Simulation summary

At the HSE06 level, K8Bi3Ta5O24 (R3) shows a volume of 16.0 Å³ per atom. According to PET-MAD-S 1.6 (machine-learned potential), Sn2Se3 (R-3) has a volume of 29.3 Å³ per atom. At the HISS level, CuGa2AsS2 (I-4m2, tetragonal) shows a volume of 19.9 Å³ per atom. According to r²SCAN, Nb5VRu4 (P4/mmm, tetragonal) has a volume of 15.7 Å³ per atom. According to optB86b-vdW, Sc2Te3 (C2/m) has a volume of 29.3 Å³ per atom. In experiments on Sc2Te3 (Fddd), the volume is 29.41 Å³/atom (298 K, diffraction). According to r2SCAN+U, Ac3Cu2MnO9 (P-3m1) has a volume of 12.1 Å³ per atom. At the r²SCAN level, ZrPt2Zn (Fm-3m, cubic) shows a volume of 16.6 Å³ per atom. At the r²SCAN level, Sr2NiAs3 (Fmmm, orthorhombic) shows a volume of 23.9 Å³ per atom. According to r²SCAN, La2Pt3AuGe4 (P-4m2, tetragonal) has a volume of 19.8 Å³ per atom. According to r2SCAN+rVV10, Tl3USn2Se6 (C2/m, monoclinic) has a volume of 29.3 Å³ per atom. At the MACE-MPA-0 (machine-learned potential) level, MnFe11Ir4 (Pm-3m) shows a volume of 12.9 Å³ per atom. According to r2SCAN+rVV10, RbCu3TiSe4 (P-43m, cubic) has a volume of 25.4 Å³ per atom. According to r2SCAN+rVV10, Y5AlBi2 (Pbam, orthorhombic) has a volume of 28.8 Å³ per atom. At the r²SCAN level, MgAg2 (Cmcm) shows a volume of 17.7 Å³ per atom. At the r2SCAN+D3(BJ) level, C6H12S2 (P-1, triclinic) shows a volume of 9.9 Å³ per atom. According to PBE, chalcopyrite AgAlS2 has a volume of 21.7 Å³ per atom. When AgAlS2 (I-42d) is measured, the volume is 20.80 Å³/atom (diffraction). At the HSE06 level, BeAs2 (C2/c, monoclinic) (under 4 GPa) shows a volume of 17.9 Å³ per atom. At the r²SCAN level, Sc3ZnO (C2/m, monoclinic) shows a volume of 17.8 Å³ per atom. At the r2SCAN+rVV10 level, C3H16F7N (P63, hexagonal) shows a volume of 8.5 Å³ per atom. At the PBEsol level, PbBiO2Cl (Cmcm, orthorhombic) shows a volume of 19.2 Å³ per atom. When it is measured, the volume is 19.49 Å³/atom (diffraction). According to MACE-MPA-0 (machine-learned potential), SrCaLa2Ag2Se6 (Pm) has a volume of 27.6 Å³ per atom. According to EAM (force field), Pd5Ag3 (Fmmm, orthorhombic) has a volume of 15.4 Å³ per atom. According to r²SCAN, PrPtF7 (P21/c, monoclinic) has a volume of 15.4 Å³ per atom. At the r2SCAN+rVV10 level, ScAlSiO5 (P-1, triclinic) shows a volume of 10.3 Å³ per atom. According to r²SCAN, Hf2Ti2C3N (R3m) has a volume of 11.2 Å³ per atom. According to PET-MAD-S 1.6 (machine-learned potential), Hf6AlGa2N3 (C2/m, monoclinic) has a volume of 15.6 Å³ per atom. At the MACE-MPA-0 (machine-learned potential) level, Ni3S4 (Fd-3m, cubic) (under 12 GPa) shows a volume of 14.0 Å³ per atom. As measured, Ni3S4 (Fd-3m) at ambient pressure has a volume of 15.10 Å³/atom (diffraction). At the PBEsol level, AgBS2 (C2/c, monoclinic) shows a volume of 19.2 Å³ per atom. According to r²SCAN, LaCoSb2 (I4/mmm, tetragonal) has a volume of 24.8 Å³ per atom. At the r²SCAN level, YNi2Sb (P63/mmc, hexagonal) shows a volume of 17.4 Å³ per atom. According to PBEsol, CdPd5As (P4/mmm, tetragonal) has a volume of 15.8 Å³ per atom. At the r²SCAN level, Zr6Cu3Bi2Sb7 (P-4m2, tetragonal) shows a volume of 22.6 Å³ per atom.